* CaLa2CoO6 (space group R-3): PBEsol+DMFT at 600 K with no U on the anions (remark: as a metal, which may be false) light transmittance τ_v (metal film, thickness 10 nm, DMFT) 67 %, ∫σ_DMFT(ω)dω/∫σ_band(ω)dω for ħω below 0.5 eV 9 %, solar absorptance α_s of the smooth metallic surface (DMFT) 77 %, DMFT absorption coefficient at 633 nm 9.5 per μm, DMFT reflectance at 633 nm 23 %, paramagnetic band gap in the DMFT optical calculation 0.0 eV
* ErMn₆Sn₆ (space group P6/mmm, #191): r2SCAN+DMFT at 600 K with a fixed double counting (remark: 4f levels left out) light transmittance τ_v (metal film, thickness 10 nm, DMFT) 20 %, E_g from paramagnetic DMFT optics 0.0 eV, ∫σ_DMFT(ω)dω/∫σ_band(ω)dω for ħω below 0.5 eV 64 %, DMFT absorption coefficient at 5000 nm 19.9 per μm, DMFT reflectance at 5000 nm 78 %, solar-weighted absorptance of a smooth, flat surface from dynamical mean-field theory 44 %; vs observed: band gap 0 eV (metallic, no gap)